1. ordered Cs0.25Rb0.75Sr0.5Ca0.5As [#42]: r²SCAN+D3(BJ) (remark: doubtful: it includes the strain energy of another functional's geometry) ΔE_f -1.02 eV atom⁻¹
2. Na2Ba2UO2S4 [#2]: EV93 mean clamped-ion dielectric constant 4.723, long-wavelength index of refraction (isotropic average) 2.173
3. Ni4Rh3Ir [#12]: r2SCAN nearest-neighbour Ni–Ir distance 2.59 Å, nearest-neighbour Ni–Rh distance 2.59 Å
4. YbTc2O8 [#164]: r²SCAN+rVV10 ΔE_f -1.99 eV atom⁻¹
5. V6CoRh5 [Immm]: r2SCAN orbital-resolved DOS at E_F for V 3d (eV⁻¹ per V atom) 1.25, orbital-resolved DOS at E_F for Co 3d (eV⁻¹ per Co atom) 0.56, orbital-resolved DOS at E_F for Rh 4d (eV⁻¹ per Rh atom) 0.41
6. Ba3TeO6 [#148]: r2SCAN occupation n_2p per O atom 5.2, O 2p-band center vs. VBM (occupied states) -1.61 eV
7. orthorhombic NaBF4: r²SCAN+rVV10 ΔE_f -3.21 eV atom⁻¹; vs experiment: formation enthalpy -1844.7 kJ/mol (298 K)
8. LaYO2(O2) [#8]: Boltzmann equation in r²SCAN relative coherence contribution to the lattice thermal conductivity at room temperature (BTE, r2SCAN) 2.13 %, r2SCAN Boltzmann-transport lattice thermal conductivity anisotropy (highest/lowest direction) at room temperature 1.36, worst-direction phonon thermal conductivity k_ph at room temperature (Boltzmann transport, r2SCAN) 6.88 W/mK, mean relative phonon linewidth at room temperature (r2SCAN) 1.9 %, directionally averaged lattice thermal conductivity κ_L at room temperature from the r2SCAN phonon BTE 8.47 W/mK
9. Ca2LuRuO6 [C2/m]: r²SCAN shifted to the HSE06 gap theoretical E_onset − E_g 0.44 eV, photon energy at which the direct absorption coefficient reaches 10 μm⁻¹ 3.10 eV, α at 589 nm (direct transitions only) 0.00 per μm, ideal solar cell efficiency η (thickness L = 0.5 μm, direct absorption) 6.7 %
10. Mg27Te16Se7S4 [#216]: a hybrid's calculation of manganese's light (HSE06 ΔSCF on r²SCAN+U's structure, scaled to measurement) E_em(Mn²⁺) 1.71 eV
11. Ca2Cu5Si3 [#72]: r2SCAN ρλ product along the least favorable axis 24.2 ×10⁻¹⁶ Ω m²
12. Ba2AlTaO6 [#166]: r2SCAN maximum phonon wavenumber 815 cm⁻¹, average phonon wavenumber 334 cm⁻¹, Debye temperature from the mean phonon frequency 641 K, largest gap in the phonon spectrum 38 cm⁻¹, E_ZPE 62.2 meV atom⁻¹, mass-specific isochoric heat capacity at 298 K 0.338 J/(g K)
13. MgHg2Zn3Se6 [#156]: HSE06 ΔE_f -0.75 eV atom⁻¹
14. HfNb3Sn2C2 [#156]: r2SCAN position of the reflectivity dip 510 nm, dip reflectivity R_dip 44 %
15. Rh5SnGe [#123]: r2SCAN orbital-resolved DOS at E_F for Rh 4d (eV⁻¹ per Rh atom) 0.91, orbital-resolved DOS at E_F for Sn 5s (eV⁻¹ per Sn atom) 0.13, orbital-resolved DOS at E_F for Sn 5p (eV⁻¹ per Sn atom) 0.15, orbital-resolved DOS at E_F for Ge 4s (eV⁻¹ per Ge atom) 0.017, orbital-resolved DOS at E_F for Ge 4p (eV⁻¹ per Ge atom) 0.28
16. Cs3Ca2PaS6 [#12]: r²SCAN+rVV10 ΔE_f -2.00 eV atom⁻¹
17. BaTeS2 [#44]: r²SCAN + SOC (remark: The undoped crystal's own electrons and holes change the coefficient by 10 μV/K or more up to 10¹⁸ per cm³ at 900 K, and the second set's often at heavier doping and lower temperature too. Those values hang on the gap, and on giving electrons and holes the same relaxation time. r2SCAN usually makes a gap too narrow. HSE06 gives these bands a gap of 1.64 eV) intrinsic a-axis thermopower at 600 K 640 μV/K, intrinsic a-axis thermopower at 900 K 378 μV/K, undoped b-axis Seebeck coefficient at 600 K 196 μV/K, undoped b-axis Seebeck coefficient at 900 K 104 μV/K, S_c (undoped, 600 K) -432 μV/K, S_c (undoped, 900 K) -415 μV/K
18. Ba4LuSbO8 [#65]: r2SCAN zz component of the Lu electric-field-gradient tensor in its principal axis system -15.3 ×10²¹ V/m², EFG asymmetry parameter η at the Lu site 0.18, absolute value of eQV_zz/h at the lutetium nucleus 1288 MHz, frequency of the uppermost Lu NQR line 275 MHz, zz component of the Sb electric-field-gradient tensor in its principal axis system 0.72 ×10²¹ V/m², EFG asymmetry parameter η at the Sb site 0.87
19. Fr2LiMoBr6 [Fm-3m]: HSE06 largest unsigned sphere-projected magnetic moment among molybdenum sites 2.26 μB
20. Cu2CdSnTe3S [#8]: r²SCAN + SOC (remark: The undoped crystal's own electrons and holes change the coefficient by 10 μV/K or more up to 10¹⁸ per cm³ at 300 K, up to 10¹⁹ at 600 K and up to 10²⁰ at 900 K, and the second set's often at heavier doping and lower temperature too. Those values, of which some even have their sign reversed, hang on the gap, and on giving electrons and holes the same relaxation time. r2SCAN usually makes a gap too narrow. HSE06 gives these bands a gap of 0.62 eV) intrinsic Seebeck coefficient along the direction of highest electrical conductivity at room temperature -34 μV/K, intrinsic Seebeck coefficient along the direction of highest electrical conductivity at 600 K -48 μV/K, intrinsic Seebeck coefficient along the direction of highest electrical conductivity at 900 K -41 μV/K, S (undoped, second-best conducting axis, 300 K) -123 μV/K, S (undoped, second-best conducting axis, 600 K) -69 μV/K, S (undoped, second-best conducting axis, 900 K) -44 μV/K
21. orthorhombic CaF2, free carriers (electrons): r²SCAN + SOC Seebeck coefficient (1e+18 cm⁻³ doping, 900 K) -664 μV/K, Seebeck coefficient (1e+19 cm⁻³ doping, 900 K) -467 μV/K, Seebeck coefficient (1e+20 cm⁻³ doping, 900 K) -278 μV/K, Seebeck coefficient (1e+21 cm⁻³ doping, 900 K) -116 μV/K
22. CaRuO3 [R-3c]: r2SCAN Curie temperature (Tc) 499 K, T_MF 702 K, Curie-Weiss temperature θ_CW 702 K, spin-wave bandwidth 384 meV; vs experiment: CaRuO3 (perovskite, Pnma): Curie-Weiss temperature -138 K
23. K2CdSi [Cmcm]: r2SCAN ΔE_hull 23 meV atom⁻¹, atomisation energy per atom 1.95 eV atom⁻¹, density 2.74 g cm⁻³
24. AuCu2In [#119], Va_Au^{0}, 36-atom cell, from the pure elements: r2SCAN formation enthalpy 1.02 eV
25. NiRhZnGe [#119]: r2SCAN Im ε_inter at ħω = 3 eV 10, Im ε_inter at ħω = 5 eV 12
26. WNiCu2 [#99]: r²SCAN+rVV10 density of electronic states g(E) within roughly 0.2 eV on either side of the Fermi level 0.590 states/eV per atom, average band velocity magnitude at E_F 4.383 10⁵ m/s
27. CsAcMnSe3 [#63]: r²SCAN+rVV10 Ac 5f-band center vs. VBM (occupied states) -2.27 eV, occupation n_4p per Se atom 4.8, Se 4p-band center vs. VBM (occupied states) -1.66 eV
28. Mg2InPN4 [#31], Va_Mg: r²SCAN with HSE06 band edges no. of unpaired electrons for defect charge -1 1, no. of unpaired electrons for defect charge -2 0.00
29. Cd3S2Se [#36]: Stillinger-Weber (force field) atomic volume 25.8 Å³/atom
30. ordered Ga0.5Al0.5As0.75Sb0.25 [#35]: GFN1-xTB (tight binding) minimum optical phonon frequency ω_min at the Γ point (imaginary modes negative) 36.31 cm⁻¹
31. Sc4GeTeSe2 [#10]: r2SCAN reflectivity at 450 nm 31 %, reflectivity at 550 nm 37 %, reflectivity at 633 nm 37 %, reflectivity at 650 nm 37 %
32. C10H8N2O [P-1]: r²SCAN+rVV10 ΔE_hull 287 meV atom⁻¹, atomisation energy per atom 5.16 eV atom⁻¹, density 1.39 g cm⁻³